crystal  space group  functional  result  measured
zinc-blende CdTe  F-43m  PBEsol on HSE06 bands + SOC  isotropically averaged electron mobility μ$_e$ at 300 K 1287 cm² V⁻¹ s⁻¹; electron mobility (strain-plane average, 300 K) 1287 cm² V⁻¹ s⁻¹; out-of-plane electron mobility at 300 K under in-plane strain 1287 cm² V⁻¹ s⁻¹; μ$_p$ at 300 K (isotropic average) 102.5 cm² V⁻¹ s⁻¹; 300 K average hole mobility in the plane of the applied strain 102.5 cm² V⁻¹ s⁻¹; hole mobility perpendicular to the strained plane at 300 K 102.5 cm² V⁻¹ s⁻¹  electron mobility 1050 cm²/(V s) (295 K), hole mobility 100 cm²/(V s) (maximum value)
CsCdAs  P6$_3$/mmc, no. 194  r²SCAN  density 5.03 g/cm^3; decomposition energy (negative if stable) 22 meV atom⁻¹; cohesive energy 2.07 eV atom⁻¹  -
AuBr  Cmcm  LDA (VWN)  density of states N(E) averaged over approximately E$_F$ ± 0.2 eV 0.214 states/eV per atom; average band velocity magnitude at E$_F$ 3.718 10⁵ m/s  -
K$_2$LiAlP$_2$  Ibam, no. 72  r²SCAN  formation enthalpy -0.79 eV atom⁻¹  -